Calculated properties

| compound | symmetry | system | theory | remark | result | lab value |
|---|---|---|---|---|---|---|
| ScBr3 | R-3 | - | rVV10 | - | volume 30.1 Å^3/atom | - |
| Sr4Al6MoO16 | I-4m2 | - | r2SCAN | - | pressure coefficient of the band gap dE_g/dP -5.1 meV/GPa; theoretical volumetric deformation potential of the energy gap 0.48 eV; theoretical a_V (lowest direct gap) 0.48 eV; bulk modulus 93.7 GPa | - |
| W2MoTe4Se2 | P3m1 | - | r2SCAN+rVV10 | - | volume 24.6 Å^3/atom | - |
| glassy Ti-Nb-O (cation ratio Ti:Nb = 72:28) | - | - | r2SCAN+rVV10 | a learned potential made the glass | specific mass 4.09 g/cm^3 | - |
| YOs2Ge2 | I4/mmm | - | r2SCAN | - | enthalpy of formation -0.43 eV atom⁻¹ | - |
| SrMg2In4 | I4/mmm | - | r2SCAN | - | ħω_p (intraband, unscreened) 5.62 eV; lowest of the three principal unscreened plasma energies 5.53 eV; lowest plasmon energy ħω_pl 11.15 eV; quasi-static Q_LSPR (−ε_1/ε_2) at 633 nm 0.54; solar absorptance α_s (opaque) 26 %; luminous transmittance T_lum for a 10 nm thin film 16 % | - |
| NiBi4 | P4/nbm | - | r2SCAN+rVV10 | - | ε″ (interband, 3 eV) 18; ε″ (interband, 5 eV) 5.7 | - |
| K2PmScSe4 | P2/m | - | r2SCAN+rVV10 | - | enthalpy of formation -1.95 eV atom⁻¹ | - |
| Ca4Bi6O13 | Amm2 | under an applied pressure of 10 GPa | PBEsol | - | theoretical direct gap E_g,dir 1.699 eV | Ca4Bi6O13 (Amm2) at ambient pressure: band gap 2.82 eV (powder, diffuse reflectance) |
| CuAg6Au12 | R-3 | - | r2SCAN | - | Cu 3d PDOS per atom integrated over occupied states 9.8; occupied Cu 3d band centre relative to E_F -2.29 eV; Ag 4d PDOS per atom integrated over occupied states 9.9; occupied Ag 4d band centre relative to E_F -4.68 eV; Au 5d PDOS per atom integrated over occupied states 9.8; occupied Au 5d band centre relative to E_F -4.35 eV | - |
| SrPO3F | P21/c | (001) surface, ending in O over OF | r2SCAN | - | vertical relaxation of surface oxygen (negative towards the centre of the slab) -0.10 Å | - |
| LiMnFeF6 | P321 | (10-10) surface plane, terminated by half a plane of F, with half a plane of F and F beneath | r2SCAN+U | - | on-site magnetic moment μ of the outermost Mn atoms 4.10 Bohr magnetons; on-site magnetic moment μ of the outermost Fe atoms 3.97 Bohr magnetons | - |
| InSb3Se6 | P2_1/m | - | r2SCAN+rVV10 | - | net spin moment 0.00 μB per atom | - |
| film of Pd(100) on Cu2CdSiTe4(001) | - | - | r2SCAN+rVV10 with HSE06 band edges | this method failed a lab check: a barrier's change between two metals on one substrate | electron barrier height 0.848 eV; hole barrier height 0.291 eV | - |
| Ca2Pd4SbAs3 | P-4m2 | - | r2SCAN | - | distance between the nearest palladium and arsenic atoms 2.43 Å; distance between the nearest palladium and antimony atoms 2.64 Å; distance between the nearest calcium and arsenic atoms 3.25 Å | - |
| ScNbO4 | Pnc2 | tungsten at the niobium position | DD-RSH-CAM | further charges may be stable | ε(+/0) − E_v 4.09 eV; E_c − ε(+/0) 1.81 eV; ε(0/2-) − E_v 5.25 eV; E_c − ε(0/2-) 0.66 eV | - |
| NiIrO3 | R-3 | - | r2SCAN | - | net spin moment 0.20 μB per atom | - |
| RbMgPuCl6 | P-31c | - | r2SCAN+U | - | net spin moment 0.56 μB per atom | - |
| Ca2Ni4Ge3Si | P-4m2 | - | r2SCAN | - | 400–700 nm absorption cross section per volume of a sphere in water in the small-particle limit 29 μm²/μm³; 700–1350 nm absorption cross section per volume of a sphere in water in the small-particle limit 5.0 μm²/μm³ | - |
| Ag2ZnSiO4 | Pc | - | r2SCAN | - | G 18.4 GPa; Young's modulus E 52.4 GPa; Poisson ratio (ν) 0.42; volumetric mass density 5.97 g/cm^3; bulk modulus 110 GPa; universal anisotropy 0.44 | - |
| SrCu2Se2 | P-3m1 | - | r2SCAN | - | Cu 3d PDOS per atom integrated over occupied states 9.8; Cu 3d-band center vs. VBM (occupied states) -2.07 eV; Se 4p PDOS per atom integrated over occupied states 5.2; Se 4p-band center vs. VBM (occupied states) -3.84 eV | - |
| AlInO3/GaN gate stack | - | - | dielectric-dependent PBE0 | a learned potential made the glass | theoretical energy gap of the insulator 4.25 eV | - |
| NiAl6 | Cmcm | - | r2SCAN | - | volume 15.0 Å^3/atom | - |
| I4mm Pb2ZrTiO6(110) [perovskite (100)] on R-3m Cs2O(10-14) | - | - | r2SCAN+rVV10 | - | ideal work of separation 1.93 J/m2; shortest interatomic distance across the interface 1.79 Å; interfacial dipole 3.31 eV | - |